At the r²SCAN+U level, orthorhombic FeCo<sub>2</sub>NaF<sub>8</sub> (Cmmm, No. 65) shows an energy above hull of 18 meV/atom and a density of 3.99 g/cm³.

According to DFT-r2SCAN, orthorhombic WDyB<sub>4</sub> (Pbam, No. 55) has a field gradient Vzz (W) of -9.66 ×10²¹ V/m² and a field gradient's asymmetry (W) of 0.04.

At the DFT-PBEsol level, a rhombohedral HgCaBr<sub>2</sub>(11-20) slab (R-3m, No. 166) (10.4 Å thick) shows a surface ionization energy of 5.10 eV.

According to DFT-r2SCAN, monoclinic Zn<sub>2</sub>SrCs<sub>2</sub>S<sub>4</sub> (C2/m, No. 12) has a shear modulus (Hill average) of 17.62 GPa, a Young's modulus (Hill average) of 43.83 GPa, a Poisson's ratio (Hill average) of 0.244, a longitudinal speed of sound in a polycrystal of 3.601 km/s and a transverse speed of sound in a polycrystal of 2.096 km/s.

According to optB88-vdW, Na4CdAs2 (R-3m) (+1.2% biaxial strain in the (0001) plane) has a theoretical smallest direct gap of 0.636 eV.

At the DFT-PBEsol level, monoclinic Bi<sub>2</sub>Na<sub>2</sub>O<sub>2</sub>SSe (Cm, No. 8) (remark: doubtful: it relaxed to a cell whose proportions differ from the given one's by over 8%) shows an electron effective mass of 0.24 electron masses.

At the HSE06+BSE level, YVO4 (I41/amd) (+3% shear strain between [001] and [100]) shows a binding energy of the lowest direct exciton of 1.059 eV, an energy of the lowest bright exciton of 4.064 eV and a refractive index at 589 nm with excitons of 2.101. In experiments on unstrained YVO4 (I41/amd), the refractive index is 1.97 (at 800 nm).

According to r²SCAN+rVV10 with HSE06 band edges, a V<sub>O</sub> center in triclinic C<sub>16</sub>H<sub>13</sub>ClO<sub>2</sub>S (P-1, No. 2) (Wyckoff position 2i (0.31, 0.68, 0.3), chemical potentials set by the decomposition products) (remark: Its formation energy is below zero at every Fermi level, so either the crystal takes up this defect in bulk, or a competing phase that would limit it isn't listed) has a formation energy with Fermi level at valence band top (charge 0) of -1.27 eV.

According to DFT-r2SCAN, tetragonal SnInTe<sub>2</sub> (P4/mmm, No. 123) has a density of 6.480 g/cm³, a mean distance to the nearest neighbour of 3.146 Å, a lattice constant a of 4.461 Å, a lattice constant c of 6.292 Å and a mean distance from the Sn site to its 6 nearest neighbours of 3.152 Å.

According to DFT-r2SCAN, orthorhombic vanadium monoarsenide (Cmcm, No. 63) has a largest spin moment within a sphere of 1.56 μB and a best other order less best altermagnet of -221 meV per magnetic atom.

According to r²SCAN with HSE06 band edges, a N<sub>O</sub> center in monoclinic NbAlSr<sub>4</sub>O<sub>8</sub> (P2<sub>1</sub>/c, No. 14) (4e position (0.05, 0.71, 0.87), grown under conditions most conducive to this defect) has a formation energy with Fermi level in mid gap of 1.50 eV.

According to DFT-r2SCAN, brownmillerite In<sub>2</sub>Sr<sub>2</sub>O<sub>5</sub> (Ima2, No. 46) has an electron density of states mass of 0.33 m_e, an effective density of conduction states at 300 K of 4.7e+18 per cm³, a distance to the next conduction band of 2.71 eV, a hole mass of 0.77 m_e, a hole density of states mass of 2.0 m_e and an effective density of valence states at 300 K of 7e+19 per cm³.

At the DFT-PBEsol level, rhombohedral lanthanum orthoferrite (R-3c, No. 167) (biaxially strained by +1.2% in the (0001) plane) shows a density of states within about 0.2 eV of the Fermi level of 0.533 states/eV per atom, a spin polarisation near the Fermi level of -65.28 % and a largest spin moment on one atom of 2.581 μB. Experimentally, unstrained LaFeO3 (Pnma) has an ordered moment of 4.4 μB (for Fe, 110 K, neutron powder diffraction).

At the DFT-PBEsol level, a Pb<sub>In</sub> center (site 1 of 5) in monoclinic In<sub>9</sub>Cu<sub>11</sub> (P2/m, No. 10) (substituted fraction x = 1/18) shows a density of states within about 0.4 eV of the Fermi level of 0.255 states/eV per atom.

At the r²SCAN+rVV10 level, orthorhombic C<sub>2</sub>H<sub>4</sub>O<sub>2</sub> (Pna2<sub>1</sub>, No. 33) shows a nearest neighbours (H–O) of 1.01 Å, a nearest neighbours (C–H) of 1.09 Å and a nearest neighbours (C–O) of 1.23 Å.

At the DFT-r2SCAN level, orthorhombic Ru<sub>3</sub>W (Imm2, No. 44) shows an elastic constant (C44) of 183 GPa, an elastic constant (C55) of 160 GPa and an elastic constant (C66) of 169 GPa.